DFT results

Sr(InₓY₁₋ₓ)₂O₄ (x = 0.375) [No. 62], random mixed crystal by r2SCAN => ⟨d_NN(In–O)⟩ 2.23 Å, ⟨d_NN(Y–O)⟩ 2.28 Å
Ca2InSbO6 [C2/m] by r2SCAN => theoretical band-gap energy 2.93 eV; vs measured: Ca2InSbO6 (P21/c): band gap 4.5 eV (powder, diffuse reflectance)
Al₂Co₃Mn [No. 123] by LDA => N(E) within ~0.4 eV of E_F 0.705 states/eV per atom, degree of spin polarisation around E_F 51.28 %, largest local spin magnetic moment μ_spin 2.656 μB
SrVP₂O₈ [No. 12] by r²SCAN+U and HSE06 => ε(0) 18.5
Y2Mg [Pnma] by r2SCAN => EFG tensor eigenvalue V_zz for Mg 0.62 ×10²¹ V/m², quadrupole asymmetry parameter for magnesium 0.47, Mg NQCC (absolute value) 2.97 MHz, Mg NQR frequency ν_NQR (highest line) 0.856 MHz
C₁₆H₂₄CaN₆O₁₀S₄ [No. 2] by r²SCAN+SOC => r2SCAN band gap with spin-orbit coupling 2.84 eV
ordered Ba₀.₂₅Sr₀.₇₅Se₀.₂₅Te₀.₇₅ [No. 38], (010) plane strained biaxially by -1% by mTASK (remark: doubtful) => electron band mass 0.37 m₀
Ag2Zn4Ga5 [C2/m] by r2SCAN => EFG tensor eigenvalue V_zz for Ag -3.73 ×10²¹ V/m², quadrupole asymmetry parameter for silver 0.12
GaIn₅Sr [No. 123] by r2SCAN => CIE 1976 lightness 89, CIELAB a* (+ red, − green) 0.00, colour coordinate b* 1, C* value in CIELAB color space 1
Sn₆Pd₂Ni [No. 14] by r2SCAN => Fermi-level DOS projected onto Ni 3d orbitals (per eV per Ni atom) 0.35, Fermi-level DOS projected onto Pd 4d orbitals (per eV per Pd atom) 0.19, Fermi-level DOS projected onto Sn 5s orbitals (per eV per Sn atom) 0.088, Fermi-level DOS projected onto Sn 5p orbitals (per eV per Sn atom) 0.31
ML MoSe₂ with an amorphous La₀.₈Y₀.₂O₁.₀₉N₀.₂₇ overlayer by r2SCAN (remark: a learned potential made the glass; this method failed its lab check) => gate insulator density ρ_ins 5.688 g/cc, optical permittivity of the dielectric 4.686
LaZrCo2Si2 [P-3m1] by MACE-MPA-0 (machine-learned potential) => formation energy per atom -0.69 eV atom⁻¹
ZnCu₂Ba [No. 160] by r2SCAN => formation energy per atom -0.11 eV atom⁻¹
Al₄Zn₄Sr₃ [No. 217] by r2SCAN => ħω_p (intraband, unscreened) 4.04 eV, lowest plasmon energy 11.79 eV, quasi-static Q_LSPR (−ε_1/ε_2) at 633 nm 0.26, fraction of incident sunlight absorbed by an opaque specimen 38 %, daylight transmission at 10 nm thickness 22 %, mean ε2 over 800–2500 nm (interband only, no Drude term) 37
CaNb2O6 [P4/mmm] by HSE06 => volume 13.3 Å^3/atom; vs measured: CaNb2O6 (Pbcn): volume 12.41 Å³/atom (diffraction)
CaB₂O₄ (calcium metaborate) [No. 4] by r2SCAN => formation energy per atom -2.89 eV atom⁻¹; vs measured: CaB2O4 (Pbcn): formation enthalpy -2077 kJ/mol (298 K)
FeHfB₂ [No. 62] by r2SCAN => total DOS at the Fermi energy calculated with SOC 0.29 per eV per atom, SOC-corrected cohesive energy 6.40 eV atom⁻¹
Heusler Ag₂LaIn by HSE06 => lowest optical phonon frequency at Γ (imaginary shown as negative) 79.46 cm⁻¹
elemental silicon-III by PBEsol => volume 18.0 Å^3/atom; vs measured: volume 18.26 Å³/atom (diffraction)
Al₃PdLa₃Si₂ [No. 157], Si_Al⁰, relative to the pure elements, supercell of 27 atoms by OFR2 (remark: doubtful: it includes the strain energy of another functional's geometry) => formation energy 0.19 eV
Ta₇Te₁₂ [No. 12] by r²SCAN+rVV10 => total magnetic moment per atom 0.03 μB/atom
Ba₃P₄O₁₃ (barium tetrapolyphosphate) [No. 2] by r2SCAN => density of states effective mass for electrons 0.51 m₀, conduction band effective density of states N_c at 300 K 9.3e+18 cm⁻³, energy separation between the two lowest conduction bands 0.73 eV, effective mass of a hole (m*_h) 17 m₀, density of states effective mass of holes 13 m₀, valence-band effective DOS at 300 K 1.2e+21 cm⁻³
BaGa3Al4 [P4/mmm] by r2SCAN => interband part of Im ε(ω) at a photon energy of 3 eV 21, interband part of Im ε(ω) at a photon energy of 5 eV 4.5
ScSr₂SbO₆ [No. 148] by r²SCAN+D3(BJ)-ATM => ε(0) 20.5; vs measured: ScSr2SbO6 (tetragonal): static permittivity 12.5 (at 1 MHz)